| Crystal | Symmetry | System | Theory | Remark | Result | expt. |
|---|---|---|---|---|---|---|
| orthorhombic Cu2GeSe3 | - | Ga_Ge center, site fraction 1/5 | r²SCAN | - | density of electronic states g(E) within roughly 0.4 eV on either side of the Fermi level 0.240 states/eV per atom | - |
| TaCl5 | C2/m | - | PBE+D3 | - | calculated smallest direct band-gap energy E_g,dir 2.76 eV | - |
| Ag3GeP7 | P21/m | - | r²SCAN | - | mean vibrational wavenumber of the Ag sublattice 95 cm-1; mean vibrational wavenumber of the Ge sublattice 154 cm-1; mean vibrational wavenumber of the P sublattice 309 cm-1 | - |
| CuSnSb2 | I-42d | - | r2SCAN+rVV10 | - | average interband ε₂ between 800 and 2500 nm 13 | - |
| B2Cu2O6Zn | P21/c | - | r2SCAN+U | - | distance to the convex hull 42 meV/atom; volumetric mass density 4.67 g/cm^3 | - |
| Ga2O12Se3 | R-3 | - | r2SCAN+SOC | - | spin splitting of the valence band 0.00 meV; VB spin-splitting coefficient α 0.00 eV Å; SOC-induced conduction-band spin splitting 0.00 meV; CB spin-splitting coefficient α 0.00 eV Å | - |
| Pnna BiTaO4(010) on P42/mnm SnO2(101) | - | - | r2SCAN+rVV10 | - | separation work 1.04 J m⁻²; shortest nearest-neighbour distance across the interface 2.18 Å; interface dipole potential step ΔV -2.70 eV | - |
| La6Mg23Sb | Fm-3m | - | r²SCAN | - | plasma frequency 1.90 eV; r.m.s. Fermi speed 2.29 ×10⁵ m/s; λ × ρ_0 35.7 ×10⁻¹⁶ Ω m² | - |
| CoCrFeO4 | P41 | - | r2SCAN+U | - | EFG V_zz (Cr) -0.61 ×10²¹ V/m²; η_Q(Cr) 0.74; Cr NQCC (absolute value) 2.21 MHz; highest Cr NQR frequency 1.20 MHz | - |
| BaF6Mn2 | P-31m | - | GGA-PBEsol | - | average volume per atom 16.3 Å³/atom | - |
| Ba3Ga4 | Immm | - | r²SCAN | - | C11 69.0 GPa; C13 12.9 GPa; C22 54.2 GPa; C23 24.9 GPa; C33 33.8 GPa | - |
| HfO6V4 | P-31m | - | PBEsol+DMFT at 600 K | - | minimum of the magnetic-ion character at the VBM and at the CBM (DMFT, 0 if gapless or if the gap is set by a wide band) 73 % | - |
| CuTi2V | P4/mmm | - | r²SCAN | - | d ln M/d ln V 1.62; bulk modulus −V(∂P/∂V) 126 GPa | - |
| CoY3Zn | C2/m | - | r²SCAN | - | magnetic moment per atom 0.00 μB per atom | - |
| Ag2InS4Sr | I-42m | - | r²SCAN | metallic, and in good metals electrons carry most of the heat | Pugh's ratio B/G 2.53; P-wave velocity V_P 4.12 km/s; shear sound velocity 2.10 km/s; average sound velocity 2.35 km/s; θ_Debye 246 K; minimum lattice thermal conductivity 0.57 W/(m K) | - |
| Nb2S10Sn3 | C2/m | sheet, 1L | rev-vdW-DF2 | - | cleaving energy 0.40 J m⁻² | - |
| FeIrNiO6 | P-31c | - | r2SCAN+U | - | magnitude of the Ni spin magnetic moment with spin-orbit coupling 1.59 μ_B; magnitude of the Fe spin magnetic moment with spin-orbit coupling 3.85 μ_B; magnitude of the Ir spin magnetic moment with spin-orbit coupling 0.58 μ_B; magnitude of the O spin magnetic moment with spin-orbit coupling 0.17 μ_B; total spin moment (SOC included) 4.48 μB per formula unit | - |
| Au3Sc | Pmmn | - | PBEsol+SOC | - | plasma energy ħω_p 4.2 eV; r.m.s. band velocity at the Fermi level 0.55 ×10⁶ m/s; density of states at the Fermi level for both spins 0.39 per eV per atom; Eliashberg coupling constant λ 0.28; electron–phonon transport coupling constant λ_tr 0.28; phonon energy at 50% of the integrated transport EPC strength λ_tr 9.3 meV | - |
| F12HgRb2Zn3 | P21/m | - | r²SCAN | - | mean net atomic charge of Rb from Bader analysis 0.93 e; mean net atomic charge of Hg from Bader analysis 1.54 e; mean net atomic charge of Zn from Bader analysis 1.64 e; mean net atomic charge of F from Bader analysis -0.69 e | - |
| Ag2Cu5 | I4/mmm | - | r²SCAN | - | shear modulus 30.6 GPa; Young's modulus of elasticity 85.5 GPa; Poisson's ratio (μ) 0.40; volumetric mass density 9.63 g/cm^3; bulk modulus −V(∂P/∂V) 137 GPa; elastic anisotropy (universal index) 11 | - |
| CaCuP | P63/mmc | S_P center, at the chemical potential limit most favorable to the defect | r2SCAN with HSE06 band edges | - | E_form (E_F at midgap) 1.93 eV | - |
| Ag3CoTi8 | P4/mmm | - | r²SCAN | - | number of electrons outside the atoms per formula unit 0.62 | - |
| HKS | P21/m | - | GGA-PBEsol | - | lowest optical-branch frequency at the BZ center (negative for an imaginary mode) 47.62 cm-1; one-third of the trace of the high-frequency dielectric tensor 2.976; n_∞ (orientational average) 1.725 | - |
| Ba3(BO3)P | P63/mmc | (11-24) surface | r²SCAN | - | surface energy per unit area 0.66 J m⁻² | - |
| Rh2Se3 | Pbcn | electrons | r2SCAN+SOC | The undoped crystal's own electrons and holes change the coefficient by 10 μV/K or more up to 10²⁰ per cm³ at 300 K, up to 10²¹ at 600 K and up to 10²¹ at 900 K, and the second set's often at heavier doping and lower temperature too. Those values hang on the overlap, and on giving electrons and holes the same relaxation time. r2SCAN can close a real gap. HSE06 gives these bands a gap of 0.20 eV | S at carrier concentration 1e+18 cm⁻³ and T = 300 K -15 μV/K; S at carrier concentration 1e+19 cm⁻³ and T = 300 K -17 μV/K; S at carrier concentration 1e+20 cm⁻³ and T = 300 K -35 μV/K; S at carrier concentration 1e+21 cm⁻³ and T = 300 K -56 μV/K | - |
| tetradymite-type Sb2SeTe2 | - | - | GW (G0W0 from HSE06) | - | calculated VBM–CBM gap 0.44 eV | band gap 0.34 eV (296 K, optical transmission) |
| SrTiO3 | P4mm | - | r²SCAN | - | ∂E_g/∂p 6.8 meV/GPa; calculated volumetric deformation potential of the energy gap -1.10 eV; calculated volume deformation potential of the minimum direct band gap 3.26 eV; bulk modulus −V(∂P/∂V) 162 GPa | SrTiO3 (Pm-3m): bulk modulus 176 GPa |
| AlSc7 | Fm-3m | - | r²SCAN | - | mean net atomic charge of Al from Bader analysis -2.44 e | - |
| Pm-3m LaB6(111) on P63/mmc MgMoN2(10-10), fit 2 | - | - | r2SCAN+rVV10 | - | shortest nearest-neighbour distance across the interface 2.11 Å; interface dipole potential step ΔV 0.220 eV | - |
| wülfingite (H2O2Zn) | - | - | r²SCAN | - | mean vibrational wavenumber of the Zn sublattice 178 cm-1; mean vibrational wavenumber of the O sublattice 428 cm-1; mean vibrational wavenumber of the H sublattice 1700 cm-1 | - |
| InLaPdPt | P-3m1 | - | r²SCAN | - | width of the hyperbolic region 0.00 eV; average interband ε₂ between 800 and 2500 nm 34 | - |
| GaGe2In2S6Sc | C2 | - | r²SCAN | - | conduction-band effective mass 0.55 m₀ | - |